Task: estimate the r2SCAN+U result for CuTa2O6 (copper(II) tantalate) (space group #71).
Answer: G-modulus 115 GPa and E-modulus 290 GPa

Task: estimate the DFT (r2SCAN) result for ScY2CaSe4 (space group #10).
Answer: G-modulus 42.5 GPa, E-modulus 107 GPa, Poisson's ratio ν 0.26, D_calc 5.14 g/cm³, bulk modulus 75.0 GPa and universal elastic anisotropy index 1.5

Task: estimate the DFT (r2SCAN) result for Ga2RuNi (space group #123).
Answer: G-modulus 89.6 GPa, E-modulus 234 GPa, Poisson's ratio ν 0.31, D_calc 9.73 g/cm³, bulk modulus 203 GPa and universal elastic anisotropy index 0.38

Q: What does DFT (r2SCAN) give for AuPd8La3 (space group #160)?
A: The G-modulus is 32.5 GPa, the E-modulus is 88.6 GPa, the Poisson's ratio ν is 0.36, the D_calc is 10.5 g/cm³, the bulk modulus is 109 GPa and the universal elastic anisotropy index is 0.52.

Q: What does r2SCAN+rVV10 give for Cu2CeBa2Te5 (space group #12)?
A: The G-modulus is 19.5 GPa, the E-modulus is 50.2 GPa, the Poisson's ratio ν is 0.29, the D_calc is 6.26 g/cm³, the bulk modulus is 39.3 GPa and the universal elastic anisotropy index is 0.78.

Task: estimate the DFT (r2SCAN) result for BiPd2Hf (space group #123).
Answer: G-modulus 33.5 GPa, E-modulus 91.8 GPa, Poisson's ratio ν 0.37, D_calc 12.7 g/cm³, bulk modulus 115 GPa and universal elastic anisotropy index 0.65

Task: estimate the r2SCAN+rVV10 result for Ag2PtF6 (space group R-3).
Answer: G-modulus 6.6 GPa, E-modulus 19.0 GPa, Poisson's ratio ν 0.43, D_calc 7.15 g/cm³, bulk modulus 36.7 GPa and universal elastic anisotropy index 14

Q: What does DFT (r2SCAN) give for L12 FeNi3 (space group Pm-3m)?
A: The G-modulus is 105 GPa and the E-modulus is 270 GPa.

Task: estimate the r2SCAN+U result for GaGeSbO6 (space group #102).
Answer: G-modulus 124 GPa and E-modulus 315 GPa

Task: estimate the DFT (r2SCAN) result for RhGaF6 (space group #148).
Answer: G-modulus 43.2 GPa, E-modulus 102 GPa, Poisson's ratio ν 0.18, D_calc 5.13 g/cm³, bulk modulus 50.0 GPa and universal elastic anisotropy index 3.0

Task: estimate the DFT (r2SCAN) result for FeAg2GeS4 (space group #121).
Answer: G-modulus 19.8 GPa, E-modulus 53.9 GPa, Poisson's ratio ν 0.36, D_calc 4.59 g/cm³, bulk modulus 65.0 GPa and universal elastic anisotropy index 0.87

Task: estimate the DFT (r2SCAN) result for HfSnP2O8 (space group #12).
Answer: G-modulus 39.3 GPa, E-modulus 98.6 GPa, Poisson's ratio ν 0.25, D_calc 4.85 g/cm³, bulk modulus 54.8 GPa and universal elastic anisotropy index 1.3

Q: What does r2SCAN+rVV10 give for XeNO3F (space group P21/c)?
A: The G-modulus is 8.4 GPa, the E-modulus is 21.4 GPa, the Poisson's ratio ν is 0.28, the D_calc is 3.74 g/cm³, the bulk modulus is 16.1 GPa and the universal elastic anisotropy index is 0.31.

Q: What does r2SCAN+rVV10 give for C40 tantalum disilicide (space group #181)?
A: The G-modulus is 160 GPa and the E-modulus is 378 GPa.
In the lab, it shows a shear modulus of 151 GPa (295 K, resonant ultrasound spectroscopy) and a Young's modulus of 359 GPa (295 K, resonant ultrasound spectroscopy).

Task: estimate the DFT (r2SCAN) result for IrSrSiO6 (space group #149).
Answer: G-modulus 57.4 GPa, E-modulus 149 GPa, Poisson's ratio ν 0.30, D_calc 5.85 g/cm³, bulk modulus 115 GPa and universal elastic anisotropy index 1.1

Task: estimate the r2SCAN+D4 result for Bi2Sc3N2 (space group #166).
Answer: G-modulus 37 GPa and E-modulus 93 GPa

Q: What does DFT (r2SCAN) give for Cu3POSe3 (space group #8)?
A: The G-modulus is 22.5 GPa, the E-modulus is 58.9 GPa, the Poisson's ratio ν is 0.31, the D_calc is 5.22 g/cm³, the bulk modulus is 49.2 GPa and the universal elastic anisotropy index is 1.7.

Q: What does DFT (r2SCAN) give for Al2Ac (space group #141)?
A: The G-modulus is 40 GPa and the E-modulus is 98 GPa.

Task: estimate the r2SCAN+U result for CoZnBaF6 (space group #15).
Answer: G-modulus 21.2 GPa, E-modulus 57.3 GPa, Poisson's ratio ν 0.35, D_calc 4.46 g/cm³, bulk modulus 65.2 GPa and universal elastic anisotropy index 1.7

Task: estimate the DFT (r2SCAN) result for ordered Ta1.5Nb0.5Ru (space group #65).
Answer: G-modulus 109 GPa, E-modulus 285 GPa, Poisson's ratio ν 0.31, D_calc 14.2 g/cm³, bulk modulus 245 GPa and universal elastic anisotropy index 0.23

Q: What does DFT (r2SCAN) give for Tb2Mg3Ni2 (space group Cmmm)?
A: The G-modulus is 25 GPa and the E-modulus is 64 GPa.

Q: What does DFT (r2SCAN) give for SrCa2Ga (space group Cmcm)?
A: The G-modulus is 12.4 GPa, the E-modulus is 31.4 GPa, the Poisson's ratio ν is 0.27, the D_calc is 2.78 g/cm³, the bulk modulus is 22.2 GPa and the universal elastic anisotropy index is 3.2.

Task: estimate the r2SCAN+rVV10 result for Ba2CaSb2 (space group Ibam).
Answer: G-modulus 12.7 GPa, E-modulus 33.3 GPa, Poisson's ratio ν 0.31, D_calc 4.46 g/cm³, bulk modulus 29.4 GPa and universal elastic anisotropy index 0.91

Task: estimate the DFT (r2SCAN) result for CrTi2Ge (space group #216).
Answer: G-modulus 63.1 GPa and E-modulus 161 GPa